DFT results

bismuth oxyselenide (Bi2O2Se) [I4/mmm, No. 139]
functional: PBEsol, harmonic
ratio of the lowest phonon gap's upper edge to its lower by PBEsol (1 if there is no gap): 1.53
zero-point energy by PBEsol: 37.1 meV per atom
vibrational entropy at 298 K by PBEsol: 173.5 J/(mol K)
harmonic heat capacity at 298 K by PBEsol: 112.0 J/(mol K)
experiment: standard entropy = 180 J/(mol K) (at 298 K, from decomposition pressures)

chalcopyrite silver aluminum ditelluride (AgAlTe2)
functional: PBEsol, harmonic
ratio of the lowest phonon gap's upper edge to its lower by PBEsol (1 if there is no gap): 1.89
zero-point energy by PBEsol: 26.7 meV per atom
vibrational entropy at 298 K by PBEsol: 166.0 J/(mol K)
harmonic heat capacity at 298 K by PBEsol: 94.4 J/(mol K)